Simulation summary

Task: estimate the DFT (r2SCAN) result for HfCu2Ag [Fm-3m, No. 225].
Answer: formation energy -0.04 eV per atom

Task: estimate the DFT (r2SCAN) result for the 99Ru Mössbauer spectrum of Zr2RuSi2 [C2/m, No. 12].
Answer: isomer shift against Ru metal (Ru) -0.20 mm/s, quadrupole coupling (Ru) 0.34 mm/s, field gradient Vzz (Ru) 4.41 ×10²¹ V/m² and field gradient's asymmetry (Ru) 0.03

Task: estimate the DFT (r2SCAN) result for Ba2MgNbO6 [Fm-3m, No. 225].
Answer: mean spins with what they induce (O) 0.17 μB

Task: estimate the optB88-vdW result for YTeI [Pmmn, No. 59].
Answer: calculated band gap 1.34 eV

Q: What does DFT (r2SCAN) give for Zr3BBi [Cmcm, No. 63]?
A: The states at Fermi level with spin-orbit coupling is 0.49 per eV per atom.

Task: estimate the DFT (r2SCAN) result for the (100) surface of Cu2B2Se3S [Pmn21] (remark: may be polar).
Answer: surface energy 0.41 J/m²

Task: estimate the DFT (r2SCAN) result for MoNiIr2 [I4/mmm, No. 139].
Answer: mean Bader charge (Mo) 1.14 e, mean Bader charge (Ni) 0.09 e and mean Bader charge (Ir) -0.62 e

Task: estimate the DFT-PBEsol result for Pt3Ni2CuAl6 [Cmmm].
Answer: density of states within about 0.4 eV of the Fermi level 0.354 states/eV per atom

Q: What does HSE06 + spin-orbit coupling give for holes in WGe2 [Pnma, No. 62]?
A: The Seebeck coefficient at 300 K (doping 1e+18 per cm³) is 4 μV/K, the Seebeck coefficient at 300 K (doping 1e+19 per cm³) is 5 μV/K and the Seebeck coefficient at 300 K (doping 1e+21 per cm³) is 20 μV/K.

Q: What does r2SCAN+U give for Am2TaVO6 [P2_1/c, No. 14]?
A: The plasma frequency is 0.57 eV, the rms Fermi velocity is 0.44 ×10⁵ m/s, the resistivity times mean free path is 70.0 ×10⁻¹⁶ Ω m², the lowest plasma frequency is 0.53 eV, the highest plasma frequency is 0.65 eV and the resistivity times mean free path along best axis is 57.0 ×10⁻¹⁶ Ω m².

Task: estimate the hybrid DFT (HSE06) result for a defect pair of S incorporated on the O sublattice and Mg incorporated on the Hf sublattice (S_O–Mg_Hf) in monoclinic HfO2 [P2_1/c, No. 14] (remark: Mg_Hf–S_O(+4) may not be converged).
Answer: net spin moment (charge +4) 0 μB

Q: What does DFT (r2SCAN) give for Sc5RuAl4 [P4/mmm, No. 123]?
A: The mean interband ε2 from 800 to 2500 nm is 20.

Q: What does r2SCAN+rVV10 give for C7H6CuMo2N4O7 [P-1]?
A: The bulk modulus is 36 GPa.

Task: estimate the r2SCAN+rVV10 result for Pb4La2O7 [P-1, No. 2].
Answer: elastic constant (C11) 83.1 GPa, elastic constant (C12) 22.4 GPa, elastic constant (C13) 10.9 GPa, elastic constant (C22) 98.6 GPa, elastic constant (C23) 15.9 GPa and elastic constant (C33) 46.4 GPa

Task: estimate the r2SCAN+rVV10 result for a film of YPt3(111) on Ta2Si(112).
Answer: work of separation 4.13 J/m², shortest distance across 2.48 Å and contact potential 0.28 eV

Q: What does DFT (r2SCAN) give for CaScAu4Zn2 [R-3m, No. 166]?
A: The shear modulus is 23.1 GPa, the Young's modulus is 62.7 GPa, the Poisson ratio is 0.36, the density is 11 g/cm³, the hydrostatic bulk modulus is 65.0 GPa and the universal anisotropy index is 2.5.

Task: estimate the r2SCAN+D3(BJ) result for a neutral O vacancy (V_O) in SrRuAlO6 [P312, No. 149] (27-atom supercell).
Answer: net spin moment of the cell 5 μB and largest spin moment on one atom 0.951 μB

Q: What does r2SCAN+rVV10 give for C16H28CoN2O8 [P-1]?
A: The energy above hull is 199 meV/atom, the cohesive energy is 4.47 eV/atom and the density is 1.70 g/cm³.

Task: estimate the DFT (r2SCAN) result for the interface between Pt3Pb and diamond(111).
Answer: interface energy 3.58 J/m²

Q: What does DFT (r2SCAN) give for RbMnZrS3 [Cmcm]?
A: The spin polarisation of current is -100 %.

Q: What does r2SCAN+rVV10 give for Zn2CrS4 [Pmn2_1, No. 31]?
A: The formation energy is -0.84 eV per atom.

Q: What does r2SCAN+rVV10 with HSE06 band edges give for R-3m Ba3P2O8(0001) on F-43m GaP(110)?
A: The valence offset (film less substrate) is 0.232 eV and the conduction offset (film less substrate) is 5.08 eV.

Task: estimate the vdW-DF-cx result for Pd2Si [I4/mmm, No. 139].
Answer: density of states within about 0.4 eV of the Fermi level 0.461 states/eV per atom

Q: What does DFT (r2SCAN) give for Al(SeO4)F [C2/c] (at 600 K)?
A: The lattice thermal conductivity is 3.2 W/(m K), the isotopically pure lattice thermal conductivity is 3.2 W/(m K), the lattice thermal conductivity in 100 nm grains is 2.9 W/(m K), the lattice thermal diffusivity is 1.0 mm²/s, the isochoric heat capacity is 3.07 MJ/(m³ K) and the heat capacity weighted anharmonic linewidth percent of frequency is 4.1.

Task: estimate the DFT (r2SCAN) result for Cu2CoO3 [Pmmn, No. 59].
Answer: volume 10.1 Å³ per atom
In experiments on it, the volume is 9.98 Å³/atom (diffraction).

Task: estimate the vdW-DF2 result for Ga3AlPBi3 [Pmm2, No. 25].
Answer: density of states within about 0.2 eV of the Fermi level 0.079 states/eV per atom

Task: estimate the DFT (r2SCAN) result for Sr3Ca4Ag4 [Immm].
Answer: resistivity times mean free path along worst axis 22.0 ×10⁻¹⁶ Ω m²

Task: estimate the r2SCAN with HSE06 band edges result for Sb incorporated on the Te sublattice (Sb_Te) in Cu2TiTe3 [C2/m, No. 12] (Wyckoff position 4i (0.25, 0, 0.21), at the chemical potential limit that most favours the defect).
Answer: formation energy with Fermi level at valence band top (charge 0) 0.51 eV and formation energy with Fermi level at valence band top (charge -1) 0.52 eV

Q: What does DFT (r2SCAN) give for Au2CdSiTe4 [I-42m, No. 121]?
A: The volume is 30.9 Å³ per atom.

Q: What does DFT (r2SCAN) give for TaNb6Mo2 [C2/m, No. 12]?
A: The mean Bader charge (Ta) is 0.23 e, the mean Bader charge (Nb) is 0.19 e and the mean Bader charge (Mo) is -0.70 e.

Q: What does DFT (r2SCAN) give for Ag5S2F [Cm] (remark: metallic, and in good metals electrons carry most of the heat)?
A: The bulk over shear modulus is 4.75, the longitudinal sound speed is 3.41 km/s, the transverse sound speed is 1.38 km/s, the mean sound speed is 1.56 km/s, the Debye temperature is 178 K and the minimum lattice thermal conductivity is 0.50 W/(m K).

Task: estimate the DFT (r2SCAN) result for ZrNi3Zn9 [C2/m, No. 12].
Answer: volume 13.6 Å³ per atom